DFT results

According to PBEsol with the coupling to phonons, LaCuAl3 (I4mm, no. 107) has a γ of 3.93 mJ/(mol K²).
At the rev-vdW-DF2 level, galena (PbS) (Fm-3m) shows a cell volume per atom of 27.6 Å^3/atom. Measurements on PbS (Fm-3m) find a volume of 26.15 Å³/atom (diffraction).
According to r2SCAN meta-GGA, BaB2C4 (Ama2, no. 40) has a cell volume per atom of 13.3 Å^3/atom.
At the r2SCAN meta-GGA level, ThOsPO (P4/nmm, no. 129) shows a cell volume per atom of 16.3 Å^3/atom.